Calculated properties

DFT (PBEsol) predicts that tetragonal GaHfCo2 (No. 123) ((001) biaxial strain, ε = -3%) has a lowest optical phonon at the zone centre (negative if imaginary) of 110.5 cm⁻¹.

Experiment gives ZnAu (Pm-3m) a formation enthalpy of -46.1 kJ/mol, or -0.239 eV/atom (298 K). DFT (r2SCAN) gives cubic ZnAu (No. 198) a formation energy of -0.23 eV/atom.

DFT (r2SCAN) predicts that GdOs2Al2B (P4/mmm) has a quadrupole coupling size (Al) of 3.66 MHz, a highest NQR line (Al) of 1.10 MHz, a field gradient Vzz (B) of 1.87 ×10²¹ V/m², a field gradient's asymmetry (B) of 0.00, a quadrupole coupling size (B) of 1.83 MHz and a highest NQR line (B) of 0.916 MHz.

r²SCAN+rVV10 gives moncheite (platinum ditelluride) a states at Fermi level with spin-orbit coupling of 0.42 per eV per atom.

rVV10 gives monoclinic NiSr2I6 (No. 12) a bulk modulus of 23 GPa.

r²SCAN+rVV10 with HSE06 band edges gives a Na2S5(011) (Pnma)/BaO2(001) (I4/mmm) heterostructure a valence offset (film less substrate) of 0.31 eV and a conduction offset (film less substrate) of -0.77 eV.

DFT (r2SCAN) gives monoclinic CuSrF5 (No. 15) an electron density of states mass of 9.3 m_e, an effective density of conduction states at 300 K of 7.1e+20 per cm³, a distance to the next conduction band of its spin of 0.00 eV, a hole mass of 9.5 m_e, a hole density of states mass of 14 m_e and an effective density of valence states at 300 K of 1.3e+21 per cm³.

DFT (LDA) predicts that orthorhombic molybdenum trisulfide (No. 74) (remark: without LO-TO splitting) has a highest zone-center phonon frequency of 483 cm-1.

r²SCAN+D3(BJ) gives Zr2TeSe (Imma) a mean distance from Se to its 5 nearest neighbours of 2.777 Å.

DFT (r2SCAN) gives Ti2GaN (P63/mmc) a highest phonon energy of 76 meV.

r²SCAN+rVV10 predicts that tetragonal Bi2InCa (No. 123) has a unscreened plasma energy of free electrons of 6.73 eV, a least unscreened plasma energy over polarisations of 5.02 eV, a lowest plasmon of 11.87 eV, a plasmonic quality −ε1/ε2 at 633 nm of 1.2, a sunlight absorbed by an opaque piece of 23 % and a daylight through a 10 nm film of 27 %.

In the lab, LaB2O4Cl (P-1) shows a volume of 13.53 Å³/atom (diffraction). DFT (r2SCAN) predicts that triclinic LaB2O4Cl (No. 2) has a volume of 13.6 Å³/atom.

DFT (r2SCAN) predicts that monoclinic Sn9Mg2O13 (No. 12) has a bulk modulus of 55 GPa.

rev-vdW-DF2 predicts that kyawthuite (bismuth antimonate) has a formation energy of -1.47 eV/atom.

DFT (r2SCAN) gives Mg4ZnCd3Al4 (P-43m) a volume of 21.6 Å³/atom.

r²SCAN+rVV10 gives monoclinic C14H16B2F4N4 (No. 14) a distance to the next valence band of 0.00 eV.